Values from experiment

By experiment, one obtains for Os (P63/mmc, 2 atoms per cell, diffraction) a volume of the unit cell of 27.98 Å³. By experiment, one obtains for AgCON (R-3, hexagonal axes, Z = 18, diffraction) a volume of the unit cell of 1172 Å³. By experiment, one obtains for HgTe (zincblende, F-43m, Z = 4, 300 K) a volume of the unit cell of 269.1 Å³. Measurements on LaFe5Ge3O15 (Cmce, Z = 8, diffraction) yield a volume of the unit cell of 2330 Å³. Measurements on Yb2MgS4 (Fd-3m, Z = 8, diffraction) yield a volume of the unit cell of 1315 Å³. By experiment, one obtains for SrMo6S8 (rhombohedral, R-3, 45 atoms per cell, hexagonal axes) a volume of the unit cell of 846.2 Å³. By experiment, one obtains for La2Hf2O7 (Fd-3m, 88 atoms per cell, polycrystal, 295 K, synchrotron X-ray diffraction) a volume of the unit cell of 1257 Å³. Measurements on MnFe2Al (Fm-3m, Z = 4, polycrystal, 295 K, X-ray diffraction) yield a volume of the unit cell of 199.2 Å³.